First-principles data

AuMgBi (space group #216), at 3 GPa / PBEsol / volume 23.3 Å^3/atom
LiMo2SbO8 (space group #15) / r2SCAN (remark: without LO-TO splitting) / highest Γ-point phonon frequency 946 1/cm
AcCrRuO6 (space group #5) / HSE06 / maximum absolute local magnetic moment on Cr (atomic-sphere integration) 1.70 μB / maximum absolute local magnetic moment on Ru (atomic-sphere integration) 1.62 μB / maximum absolute local magnetic moment on O (atomic-sphere integration) 0.14 μB
Cu2O(SeO3) (space group P21/c) / r2SCAN / root mean square displacement (RMSD) of Cu along the crystallographic a axis at 298 K 0.092 Å / root-mean-square displacement of copper atoms along b at 298 K 0.081 Å / rms displacement of Cu along c at 298 K 0.090 Å / root mean square displacement (RMSD) of Se along the crystallographic a axis at 298 K 0.088 Å / root-mean-square displacement of selenium atoms along b at 298 K 0.082 Å / rms displacement of Se along c at 298 K 0.095 Å
MgAu5 (space group #12) / r2SCAN / plasma frequency 7.48 eV / √⟨v_F²⟩ 11.6 ×10⁵ m/s / product of electrical resistivity ρ and carrier mean free path λ 10.5 ×10⁻¹⁶ Ω m² / lowest Drude plasma frequency 7.27 eV / largest intraband plasma frequency 7.79 eV / ρλ along the most favorable axis 9.84 ×10⁻¹⁶ Ω m²
Rb3LiSe2 (space group Ibam) / r2SCAN+rVV10 / ΔE_hull 64 meV per atom / energy of cohesion 2.85 eV per atom / D_calc 3.48 g/cm3
Cs2PdICl3 (space group #38) / r2SCAN+rVV10 / 3p orbital population per Cl atom (occupied states) 5.6 / normalized first moment of the occupied Cl 3p projected density of states about the VBM -2.42 eV
ordered Cs0.5Rb0.375Na0.125F (space group #166) / r2SCAN / ΔHf -2.82 eV per atom
ScNiRhZn (space group #216) / r2SCAN / Sc 3d partial density of states at the Fermi level per eV per Sc atom 0.40 / Ni 3d partial density of states at the Fermi level per eV per Ni atom 0.53 / Rh 4d partial density of states at the Fermi level per eV per Rh atom 0.32 / Zn 3d partial density of states at the Fermi level per eV per Zn atom 0.008
Ca3LaAu4 (space group #229) / r2SCAN / electronic density of states at the Fermi level N(EF) 0.67 per eV per atom
orthorhombic Y4C5(010)/monoclinic V2O5(001) / r2SCAN+rVV10 (remark: this method failed a lab check: work of separation) / work of separation W_sep 4.19 J/m^2
PbTe3 (space group #123) / r2SCAN+rVV10 / distance between the nearest lead and tellurium atoms 3.21 Å / NN Te–Te separation 3.21 Å
Y4HfPd15 (space group #123) / r2SCAN / ⟨q_Bader⟩(Y) 1.73 e / ⟨q_Bader⟩(Hf) 1.85 e / ⟨q_Bader⟩(Pd) -0.58 e
Hf2Cr3Ir (space group #194) / r2SCAN + spin-orbit coupling / total spin magnetisation (μ₀M_spin) 0.19 T
galena (PbS), interstitial aluminum atom / a hydrogen-like model (on r2SCAN+rVV10's band mass) (remark: a hydrogen-like estimate) / depth of the donor charge transition level from the CBM 0.00 eV / ionisation energy of the defect's deepest level with respect to the closer band edge 0.01 eV
Ca2LaTaO6 (space group Pc) / r2SCAN / ΔHf -3.45 eV per atom
Rb2ZrI3Br3 (space group #166) / DD-r2SCANH / calculated minimum direct energy gap 4.049 eV
Rh4PdZn5 (space group #123) / r2SCAN / (ρλ)_max (worst transport axis) 15.5 ×10⁻¹⁶ Ω m²
Y2In (space group #194), +1.2% uniaxial strain along [1-100] / r2SCAN / min. optical phonon freq. at Γ (imag. as negative) 68.06 1/cm
Zn2Mn(PO4)2 (space group #2) / r2SCAN+U / θCW 0.23 K
Bi2Te (space group #164) / r2SCAN+rVV10 / average phonon frequency 77 1/cm / Debye temperature from the mean phonon frequency 148 K / largest gap in the vibrational density of states (VDOS) 0 1/cm / zero-point energy (ZPE) 14.3 meV per atom / specific isochoric heat capacity cv at T = 298 K 0.135 J g⁻¹ K⁻¹
ordered Sr0.2Ca0.8O (space group #166) / HSE06 / calculated minimum direct band gap 5.42 eV / calculated band gap with SOC 5.05 eV / D_calc 3.77 g/cm3 / formation energy ΔEcp relative to the most competing phases 17 meV per atom
AgZnScCl6 (space group #163) / r2SCAN / magnitude of the Cl quadrupole coupling constant 16.8 MHz / highest NQR transition frequency for Cl 8.58 MHz
LaHgSbS (space group #166), -3.6% biaxial strain in the (0001) plane / r2SCAN / lattice strain Δd/d0 of the (0001) planes 2.680 %
C14 Laves phase NbFe2 (space group #194) / PBEsol / spin magnetic moment μS on the iron atom 0.88 μB
KEuSiS4 (space group #4) / r2SCAN0 / calculated minimum direct band gap 2.23 eV; vs expt.: band gap 1.72 eV
CaCO3 (space group P-1) / r2SCAN / ΔE_hull 7 meV per atom / energy of cohesion 6.07 eV per atom / D_calc 2.77 g/cm3; vs expt.: CaCO3 (R-3c): cohesive energy 2849.3 kJ/mol, or 5.9062 eV per atom (298.15 K, enthalpy of atomisation at 298 K); CaCO3 (calcite, R-3c): density 2.71 g/cm³ (at STP)
Ti4CuAl5 (space group #156), aluminum-site zinc (site 4 of 5), 1 in 20 / HSE06 / energy of substitution 0.50 eV
Mg2Ta2VO8 (space group #15), at 600 K / r2SCAN+U / κ_lat (a axis) 2.6 W m⁻¹ K⁻¹ / lattice thermal conductivity along the b axis 3.0 W m⁻¹ K⁻¹ / κph ∥ c 3.6 W m⁻¹ K⁻¹
KBiSe2 (space group R3m), at 3 GPa / HSE06 / calculated minimum direct energy gap 2.047 eV; vs expt.: KBiSe2 (alloy, Fm-3m) at ambient pressure: band gap 0.84 eV (diffuse reflectance)
SrB12H12 (space group #159), electrons in the conduction band / HSE06 + spin-orbit coupling / 300 K Seebeck coefficient when doped to 1e+18 carriers per cubic centimeter -539 μV K⁻¹ / 300 K Seebeck coefficient when doped to 1e+19 carriers per cubic centimeter -348 μV K⁻¹ / 300 K Seebeck coefficient when doped to 1e+20 carriers per cubic centimeter -200 μV K⁻¹ / 300 K Seebeck coefficient when doped to 1e+21 carriers per cubic centimeter -114 μV K⁻¹
Mg5SiP2 (space group C2/c) / r2SCAN / D_calc 2.03 g/cm3 / formation energy ΔEcp relative to the most competing phases 30 meV per atom / energy of cohesion 3.06 eV per atom